Computed values

NaOs$_2$O$_2$Cl$_6$ [Immm] was studied in r2SCAN+rVV10, where its calculated VBM–CBM gap equals 0.0 eV. Cs$_2$MgCl$_4$ [I4/mmm] was studied in r²SCAN, where its calculated VBM–CBM gap equals 5.6 eV. Ti6Sn2Pt [P-62m] was studied in HISS, where its calculated VBM–CBM gap equals 0.0 eV. Within GW (G₀W₀@r2SCAN), Ba$_3$SSe$_2$ [P$\bar{3}$m1] (+1% biaxial strain in the (11-20) plane) is found to have a calculated VBM–CBM gap of 3.4 eV. Within WC, the L10 VRh (101) surface (4.3 Å film) is found to have a calculated VBM–CBM gap of 0.0 eV. Within HSE06, MgHgSe2 [Pmn21] is found to have a calculated VBM–CBM gap of 1.3 eV. Within r²SCAN, NbRhIrGa [I$\bar{4}$m2] is found to have a calculated VBM–CBM gap of 0.0 eV. Within HSE12, CdCN$_2$ [C2/m] is found to have a calculated VBM–CBM gap of 4.0 eV. Na$_4$Li$_8$Sn$_3$Sb [P6$_3$mc] was studied in r²SCAN, where its calculated VBM–CBM gap equals 0.0 eV. Li5PSe [P4/mmm] (on the lattice of Li5PS) was studied in HSE06, where its calculated VBM–CBM gap equals 2.1 eV. Within HLE17, HfZr$_2$SnC$_4$ [P3m1] is found to have a calculated VBM–CBM gap of 1.2 eV. Within HSE06, PbGa$_2$O$_5$ [Cmcm] is found to have a calculated VBM–CBM gap of 2.2 eV. VPt$_3$ [P6$_3$/mmc] (no spin) was studied in HSE06, where its calculated VBM–CBM gap equals 0.0 eV. Cs3RhCl6 [C2/m] was studied in HSE06, where its calculated VBM–CBM gap equals 3.6 eV. Within r²SCAN, CaTiTeO$_6$ [P312] is found to have a calculated VBM–CBM gap of 3.1 eV. Within HSE06, a thin (100)-oriented layer of CaNiPN (about 7 Å thick (on the ordered crystal's own axes), with Ba for the outermost Ca) is found to have a calculated VBM–CBM gap of 0.0 eV. Within LMBJ, BaMoO$_4$ [I4$_1$/amd] is found to have a calculated VBM–CBM gap of 5.0 eV. Experimentally, BaMoO4 (I41/a) has a band gap of 4.43 eV (Urbach fit of absorption edge). Within HSE06, the (11-20) surface of YRhAl4Ge2 [R-3m] (6.1 Å film) is found to have a calculated VBM–CBM gap of 0.0 eV. Within HSE06, CsNbO$_3$ [Fd$\bar{3}$m] is found to have a calculated VBM–CBM gap of 4.4 eV. Within HSE06, ordered Sc$_{0.25}$Ga$_{0.5}$Al$_{0.25}$N [P2/m] is found to have a calculated VBM–CBM gap of 2.6 eV. Tl$_3$YF$_6$ [P2$_1$/c] was studied in HSE06, where its calculated VBM–CBM gap equals 5.1 eV. Within HISS, the PdSbF$_6$ (001) surface [Fm$\bar{3}$m] (4.2 Å film) is found to have a calculated VBM–CBM gap of 0.0 eV. Within HSE06, In$_2$SnTe [I$\bar{4}$2d] is found to have a calculated VBM–CBM gap of 0.2 eV. Within r²SCAN, Y5AuGa4 [P4/mmm] is found to have a calculated VBM–CBM gap of 0.0 eV.